Computed values

Ga2Ti7O6 (space group C2/m) was studied in r2SCAN, where its elastic constant C11 equals 354 GPa, its elastic constant C12 equals 92.5 GPa, its elastic constant C13 equals 122 GPa, its elastic constant C22 equals 317 GPa, its elastic constant C23 equals 114 GPa and its elastic constant C33 equals 290 GPa.

TiCrRu5Ir (space group Amm2) (at 16 GPa) was studied in AM05, where its volume equals 13 Å³/atom.

Within r2SCAN, Cs2AlP3O10 (space group P21/c) is found to have a constant-volume specific heat capacity at 298 K of 0.480 J/(g K).

Dy4B6O15 (space group C2/c) was studied in r2SCAN (remark: without LO-TO splitting), where its ω_max(Γ) equals 1203 cm⁻¹.

Within r2SCAN+rVV10, Ga2GeBi2 (space group C2/m) is found to have a volume of 26 Å³/atom.

CaMg2Sn2 (space group I4/mmm) was studied in r2SCAN, where its elastic constant C11 equals 77.8 GPa, its elastic constant C12 equals 18.8 GPa, its elastic constant C13 equals 27.9 GPa, its elastic constant C33 equals 94.6 GPa, its elastic constant C44 equals 1.8 GPa and its elastic constant C66 equals 11.1 GPa.

Within r2SCAN+rVV10, Cu2Al2Te3S (space group C2) is found to have a vib. free energy (50 K) of 33 meV per atom, a vib. free energy (100 K) of 28 meV per atom, a vib. free energy (200 K) of 8 meV per atom, a vib. free energy (298 K) of -23 meV per atom, a vib. free energy (600 K) of -160 meV per atom and a vib. free energy (1000 K) of -401 meV per atom.

TbYAl (space group Pnma) (without spin polarization) was studied in r2SCAN, where its formation enthalpy equals -0.3 eV per atom.

Ag2CdSiSeS3 (space group Cm) was studied in r2SCAN with spin–orbit coupling (remark: The undoped crystal's own electrons and holes change the coefficient by 10 μV/K or more up to 10¹⁸ per cm³ at 900 K, and the second set's often at heavier doping and lower temperature too. Those values hang on the gap, and on giving electrons and holes the same relaxation time. r2SCAN usually makes a gap too narrow. HSE06 gives these bands a gap of 1.85 eV), where its 900 K thermoelectric power (TEP) without doping equals -487 μV/K.

Interstitial Sr in SrLu2O4 (space group Pnma) (in the growth that favours it most) was studied in r2SCAN with HSE06 band edges (remark: further charges may be stable), where its formation energy for E_F in the middle of the band gap equals 4.06 eV.

Within LDA, HfIr5Al4 (space group P4/mmm) (uniaxial strain ε = +2.25% along [001]) is found to have a DOS within ~0.2 eV of E_F of 0.225 states/eV per atom.

Within vdW-DF-cx, VWS4 (space group Amm2) is found to have a formation enthalpy of -1.1 eV per atom.

Within r2SCAN, MnCo2Al3 (space group P-3m1) is found to have a crystal density of 5.72 g/cc, a cohesive energy (E_coh) of 4.31 eV per atom and a total DOS at the Fermi energy of 0.343 per eV per atom.

Within HSE06, the monoclinic sodium antimony disulfide(010) surface (outermost layer Na, subsurface Sb, from the bulk band edges) is found to have a surface EA of 3.1 eV.

Within PBEsol, a (10-10)-oriented film of Ta2NbP3 (approximately 10 Å in thickness, {11-20}-oriented in the parent hexagonal frame, molybdenum in place of the outermost tantalum) is found to have a calculated bandgap of 0.0 eV.

Within r2SCAN, La2FeSn2 (space group C2/m) is found to have a volume of 28 Å³/atom.

The point defect C_O in calcite-type indium borate (growth conditions most conducive to defect formation) was studied in r2SCAN with HSE06 band edges (remark: further charges may be stable), where its formation energy E_f of the defect with charge -2 for a Fermi level at the top of the valence band equals 12.53 eV.

TiAu (space group Cmcm) was studied in r2SCAN, where its net magnetization equals 0.0 Bohr magnetons per atom.

Within r2SCAN with spin–orbit coupling, holes in La3CuSiSe7 (space group P63) is found to have a peak thermoelectric power factor per relaxation time at 300 K of 5.6 ×10¹⁰ W/(m K² s), a peak thermoelectric power factor per relaxation time at 600 K of 9.8 ×10¹⁰ W/(m K² s) and a peak thermoelectric power factor per relaxation time at 900 K of 11 ×10¹⁰ W/(m K² s).

Au4In2Sb (space group R-3m) was studied in r2SCAN (remark: doubtful: it relaxed to a cell whose proportions differ from the given one's by over 8%), where its volume equals 22 Å³/atom.

The point defect V_Ru in marcasite-type ruthenium ditelluride (growth conditions most conducive to defect formation) was studied in r2SCAN with HSE06 band edges (remark: further charges may be stable), where its formation energy E_f of the defect with charge -2 for a Fermi level at the top of the valence band equals 1.85 eV.

IrPb (space group P63/mmc) was studied in optB88-vdW, where its volume equals 22 Å³/atom. When it is measured, the volume is 19.21 Å³/atom (diffraction).

Within r2SCAN, MgVRhIr (space group F-43m) is found to have an Im ε_inter at ħω = 3 eV of 22 and an Im ε_inter at ħω = 5 eV of 8.8.

Within r2SCAN, Cu5GaP (space group P4/mmm) is found to have a 3d orbital population per Cu atom (occupied states) of 9.7, an occupied Cu 3d band center relative to the Fermi level of -3.45 eV, a 4s orbital population per Ga atom (occupied states) of 1.4, an occupied Ga 4s band center relative to the Fermi level of -7.32 eV, a 4p orbital population per Ga atom (occupied states) of 3.0 and an occupied Ga 4p band center relative to the Fermi level of -3.71 eV.